Calculated properties

compound; space group; case; theory; remark; result; experimental value
chalcopyrite AgAlS2; I-42d, No. 122; -; r²SCAN; -; "V(300 K) 21.42 Å³/atom; crystal density (300 K) 3.86 g cm⁻³; bulk modulus K_0 in the static approximation 70 GPa; bulk modulus at 0 K 69 GPa; bulk modulus at room temperature 68 GPa; isobaric heat capacity at room temperature 88.0 J/(mol K)"; volume 20.80 Å³/atom (diffraction), density 3.94 g/cm³ (chalcopyrite)
Sn4S5; I4/m; -; r²SCAN+rVV10; -; "E_hull 105 meV per atom; atomisation energy per atom 3.67 eV/atom; DOS(E_F) 0.37 per eV per atom; γ_band 7.83 mJ/(mol K²); crystallographic density D_x 4.87 g cm⁻³; ΔH_f (incl. SOC) -0.407 eV/atom"; -
Yb2PdGe6; Amm2; -; r²SCAN; -; "E_hull 94 meV per atom; atomisation energy per atom 3.93 eV/atom; DOS(E_F) 0.63 per eV per atom; γ_band 13.32 mJ/(mol K²); crystallographic density D_x 8.17 g cm⁻³; ΔH_f (incl. SOC) -0.442 eV/atom"; -
amorphous Si0.78Al0.22O0.451N0.959; -; -; r²SCAN+rVV10; a learned potential made the glass; "phonon contribution to the entropy at room temperature 1.34 k_B per atom; vibrational zero-point energy 107 meV per atom"; -
Mn3B4; Immm; +1% biaxial strain in the (010) plane; PBEsol+DMFT; -; electronic specific-heat coefficient γ 69.090 mJ/(mol K²); -
MgZnAl; Pnma; -; r²SCAN; -; "E_hull 2 meV per atom; atomisation energy per atom 2.34 eV/atom; DOS(E_F) 0.26 per eV per atom; γ_band 1.83 mJ/(mol K²); crystallographic density D_x 3.67 g cm⁻³"; -
Co4MnS8; C2/m; -; r²SCAN; -; "E_hull 57 meV per atom; atomisation energy per atom 4.05 eV/atom; DOS(E_F) 0.37 per eV per atom; γ_band 11.4 mJ/(mol K²); crystallographic density D_x 4.48 g cm⁻³"; -
SrAg6Al6; Immm, No. 71; -; r²SCAN; -; "E_hull 17 meV per atom; atomisation energy per atom 3.27 eV/atom; DOS(E_F) 0.24 per eV per atom; γ_band 7.4 mJ/(mol K²); crystallographic density D_x 6.37 g cm⁻³"; -
TaNbCN; Pmma, No. 51; -; PBEsol+DMFT; -; electronic specific-heat coefficient γ 4.008 mJ/(mol K²); -
KLaAu2Sb2; P-3m1, No. 164; -; r²SCAN+rVV10; -; "E_hull 0.0 meV per atom; atomisation energy per atom 3.90 eV/atom; DOS(E_F) 0.15 per eV per atom; γ_band 2.10 mJ/(mol K²); crystallographic density D_x 7.88 g cm⁻³; ΔH_f (incl. SOC) -0.848 eV/atom"; -
BaPt4Sn12; Im-3; -; r²SCAN; -; "E_hull 0.0 meV per atom; atomisation energy per atom 4.21 eV/atom; DOS(E_F) 0.44 per eV per atom; γ_band 17.5 mJ/(mol K²); crystallographic density D_x 9.05 g cm⁻³; ΔH_f (incl. SOC) -0.438 eV/atom"; -
YZn3; Cmcm, No. 63; -; r²SCAN; -; "E_hull 0.0 meV per atom; atomisation energy per atom 2.54 eV/atom; DOS(E_F) 0.47 per eV per atom; γ_band 4.40 mJ/(mol K²); crystallographic density D_x 6.57 g cm⁻³"; -
Sc3Ir2Cu; P4/mmm, No. 123; -; r²SCAN; -; "E_hull 16 meV per atom; atomisation energy per atom 5.89 eV/atom; DOS(E_F) 0.40 per eV per atom; γ_band 5.64 mJ/(mol K²); crystallographic density D_x 9.64 g cm⁻³; ΔH_f (incl. SOC) -0.840 eV/atom"; -
BaGdF5; C2/c, No. 15; -; r²SCAN; -; "vibrational entropy S_vib at T = 50 K 18.2 J/(mol K); vibrational entropy S_vib at T = 100 K 59.5 J/(mol K); vibrational entropy S_vib at T = 200 K 139.3 J/(mol K); vibrational entropy S_vib at T = 298 K 198.8 J/(mol K); vibrational entropy S_vib at T = 600 K 313.6 J/(mol K); vibrational entropy S_vib at T = 1000 K 401.1 J/(mol K)"; -
MnCo7; Fm-3m, No. 225; -; r²SCAN; -; "E_hull 58 meV per atom; atomisation energy per atom 4.54 eV/atom; DOS(E_F) 0.69 per eV per atom; γ_band 13.12 mJ/(mol K²); crystallographic density D_x 8.70 g cm⁻³"; -
Ca2Ge2Bi; P4/mbm, No. 127; -; r²SCAN+rVV10; -; "E_hull 50 meV per atom; atomisation energy per atom 3.69 eV/atom; DOS(E_F) 0.20 per eV per atom; γ_band 2.35 mJ/(mol K²); crystallographic density D_x 5.68 g cm⁻³; ΔH_f (incl. SOC) -0.660 eV/atom"; -
SrNiIn3; I4mm, No. 107; -; r²SCAN; -; "E_hull 75 meV per atom; atomisation energy per atom 3.12 eV/atom; DOS(E_F) 0.51 per eV per atom; γ_band 6.05 mJ/(mol K²); crystallographic density D_x 6.69 g cm⁻³"; -
rutile NbO2; -; -; PBEsol+DMFT; -; electronic specific-heat coefficient γ 4.203 mJ/(mol K²); -
Ti2Co3Al; P4/mmm, No. 123; (001) biaxial strain, ε = -1.5%; PBEsol+DMFT; -; electronic specific-heat coefficient γ 27.822 mJ/(mol K²); -
PbCu2CdTe3S; Cm, No. 8; -; r²SCAN+rVV10, harmonic, at constant volume; -; C_v (r2SCAN, harmonic, T = 298 K) 192.0 J/(mol K); -
Sr2SnGeTe5; Cmc21, No. 36; -; r²SCAN+rVV10; -; "E_hull 28 meV per atom; atomisation energy per atom 3.63 eV/atom; DOS(E_F) 0.12 per eV per atom; γ_band 2.52 mJ/(mol K²); crystallographic density D_x 5.59 g cm⁻³; ΔH_f (incl. SOC) -0.962 eV/atom"; -
La2CoCuGa; P21/m, No. 11; -; r²SCAN; -; "E_hull 88 meV per atom; atomisation energy per atom 4.13 eV/atom; DOS(E_F) 0.81 per eV per atom; γ_band 9.50 mJ/(mol K²); crystallographic density D_x 6.80 g cm⁻³"; -
YAgGa5; P4/mmm, No. 123; -; r²SCAN; -; "E_hull 102 meV per atom; atomisation energy per atom 3.27 eV/atom; DOS(E_F) 0.37 per eV per atom; γ_band 6.09 mJ/(mol K²); crystallographic density D_x 6.68 g cm⁻³"; -
PbPt6O8; Pm-3, No. 200; -; r²SCAN, harmonic; -; "band-edge frequency ratio f_upper/f_lower of the first phononic bandgap calculated with r2SCAN (1 if no gap exists) 1.77; zero-point energy (r2SCAN) 60.4 meV per atom; harmonic vibrational entropy at 298 K from r2SCAN 351 J/(mol K)"; -
ScPd3Sn; Cmcm; -; r²SCAN; -; "E_hull 4 meV per atom; atomisation energy per atom 4.72 eV/atom; DOS(E_F) 0.42 per eV per atom; γ_band 5.00 mJ/(mol K²); crystallographic density D_x 9.49 g cm⁻³; ΔH_f (incl. SOC) -0.801 eV/atom"; -
PdNi4; I4/m; (110) surface, 12.0 Å film; PBEsol+DMFT; -; electronic specific-heat coefficient γ 124.25 mJ/(mol K²); -
SmAgUO5; P21/c; -; PET-OMat, harmonic, at constant volume, on a structure that the potential relaxed and DFT didn't; -; harmonic heat capacity at 298 K by a learned potential 168.0 J/(mol K); -
TaNi2Si2; I4/mmm; -; PBEsol+DMFT; -; electronic specific-heat coefficient γ 4.860 mJ/(mol K²); -
FeCo6Ni; Amm2, No. 38; -; r²SCAN; -; "E_hull 82 meV per atom; atomisation energy per atom 4.69 eV/atom; DOS(E_F) 0.79 per eV per atom; γ_band 14.88 mJ/(mol K²); crystallographic density D_x 9.00 g cm⁻³"; -
Hf3NbCN3; Pm-3m, No. 221; -; PBEsol; -; "lowest Γ-point phonon frequency excluding acoustic modes (imaginary reported as negative) 146.4 cm^-1; mean linear expansion coefficient α at room temperature 6.737 ppm/°C; thermodynamic Grüneisen parameter γ_th at room temperature 2.048; heat capacity C_p at room temperature 158.96 J/(mol K); absolute entropy at 298.15 K 177.60 J/(mol K)"; -
Fe3B2; P4/mbm, No. 127; under an applied pressure of 1.5 GPa; PBEsol+DMFT; -; electronic specific-heat coefficient γ 80.95 mJ/(mol K²); -
Nb2Pd; I4/mcm, No. 140; (001) biaxial strain, ε = -2.4%; PBEsol+DMFT; -; electronic specific-heat coefficient γ 10.320 mJ/(mol K²); -